DFT results

| Compound | Space group | Case | measured | Method | Remark | Result |
|---|---|---|---|---|---|---|
| orthorhombic La₂Sn₃Bi₃ | Pmmm | - | - | r2SCAN+rVV10 | - | C44 14.5 GPa; C55 24.5 GPa; C66 32.3 GPa |
| rhombohedral La₃Au₃BiSb₃ | R3c | temperature: 900, bands: hse06, carriers: holes, doping: 19 | - | perturbation theory (r2SCAN) | - | ion-clamped dielectric constant passed to AMSET 24.1 |
| tetragonal BaPb₂SrO₄ | P4/mmm | - | - | SevenNet-l3i5 (machine-learned potential) | doubtful: the cell and its end members may not have kept one structure | ΔH_mix relative to Ba₃SrO₄ (Pm3̄m) and Pb₃SrO₄ (Pm3̄m) 10.93 meV/atom |
| Ag2ScInS4 | I-4 | - | - | DFT (r2SCAN) | - | B_0 59 GPa |
| orthorhombic CoNi₃Cu₂Al₆ | Amm2 | neutral point defect v_{Ni} (site 1 of 3), 24-atom supercell, elemental reference states | - | DFT (r2SCAN) | - | defect formation energy 1.27 eV |
| orthorhombic TaGaAl | Cmcm | - | - | DFT (r2SCAN) | - | real part of the dielectric function at 633 nm 6.2; imaginary dielectric function ε_2(633 nm) 16 |
| tetragonal Cd₂SnGeP₄ | I4̄ | - | - | derived from AMSET without the carriers' screening of phonons (r2SCAN's bands fitted to HSE06's, with spin-orbit coupling), and from the phonons' Boltzmann equation (r2SCAN+rVV10) | - | figure of merit zT at 300 K and optimal hole doping, with κ_l from first principles 0.036 |
| Ba2MgSi2O7 | P-421m | Si on Mg's site | - | hybrid DFT (HSE06) | further charges may be stable | charge-state transition level (2+/0) referenced to the VBM 4.75 eV; charge-state transition level (2+/0) under the CBM 1.52 eV |
| rhombohedral Mn₂Fe₃AlS₈ | R3̄m | - | - | DFT (r2SCAN) | - | net magnetic moment μ 0.36 μ_B/atom |
| Co7Pd | Fm-3m | - | - | DFT (r2SCAN) | - | mean Pd Bader volume 14.6 Å³; mean Co Bader volume 11.0 Å³ |
| Zr₅Te₄ (100) (I4/m)/W (110) (Im3̄m) stack | - | - | - | r2SCAN+rVV10 | - | interface separation energy 1.85 J/m²; d_min (film–substrate) 2.64 Å; contact potential difference Φ(Zr₅Te₄) − Φ(W) -1.51 eV |
| CuSO4·5H2O | P-1 | - | volume = 8.72 Å³/atom (diffraction) | PBE+D3 | - | volume per atom 8.7 Å3/atom |
| cubic niobium monoxide (NbO) | Pm3̄m | for T = 600 K | - | DFT (r2SCAN) | - | third- to second-order force ratio F_3/F_2 in percent at classical thermal displacements 20; 100 × τ_4ph⁻¹/τ_total⁻¹ for heat-carrying modes 25; Wigner coherence term as a percentage of total κ_L 2 |
| ZnTe (100) (F4̄3m)/SrS (100) (Fm3̄m) stack | - | - | - | r2SCAN+rVV10 | - | interface separation energy 0.692 J/m²; d_min (film–substrate) 2.37 Å; interfacial dipole 1.62 eV |
| La3CuSnSe7 | P63 | interstitial H | - | r2SCAN+rVV10 with HSE06 band edges | further charges may be stable | charge-state transition level (+/-) referenced to the VBM 1.09 eV; charge-state transition level (+/-) under the CBM 1.09 eV |
| Th3P4-type Nd₃Te₄ | - | - | - | DFT (r2SCAN) | - | degree of cancellation of the positive thermal expansivity contribution by negative-γ phonon modes at T = 300 K (r2SCAN meta-GGA) 0.00 %; mean linear thermal expansion coefficient at 300 K within the full quasi-harmonic approximation (r2SCAN) 30.6 ×10⁻⁶ K⁻¹ |
| tetragonal LaRh₂SnP | P4/nmm | - | - | DFT (r2SCAN) | - | V_zz(P) -2.73 ×10²¹ V/m²; (V_xx − V_yy)/V_zz at the P site 0.00 |
| monoclinic Pd₂Cu₂AgAu₂ | C2/m | - | - | DFT (r2SCAN) | - | shear modulus G 36.5 GPa; Young's modulus of elasticity 102 GPa; Poisson's ratio 0.39; mass density 13.3 g/cc; bulk modulus 155 GPa; universal anisotropy index (5G_V/G_R + K_V/K_R − 6) 2.8 |
| C36H26S4 | P-1 | - | - | r2SCAN+rVV10 | - | volume per atom 9.9 Å3/atom |
| orthorhombic CrThSe₃ | Pnma | - | - | DFT (r2SCAN) | - | ΔE_hull 3 meV/atom; crystal binding energy relative to isolated atoms 4.92 eV per atom; mass density 7.26 g/cc; formation energy with SOC -1.512 eV per atom |
| tetragonal Tl₂CuPSe₄ | I4̄ | - | - | r2SCAN+rVV10 | - | in-plane (ab) electron effective mass 0.48 m0; c-axis electron effective mass 0.46 m0 |
| orthorhombic Pt₂Si₃ | Pnma | - | - | DFT (r2SCAN) | - | C11 290 GPa; C12 121 GPa; C13 119 GPa; C22 183 GPa; C23 127 GPa; C33 325 GPa |
| Sr2MgAg3Al4 | P-4m2 | - | - | DFT (r2SCAN) | - | ΔH_f -0.22 eV per atom |
| tetragonal HfTaZr₂Ge₂ | P4mm | - | - | DFT (r2SCAN) | - | ΔH_f -0.44 eV per atom |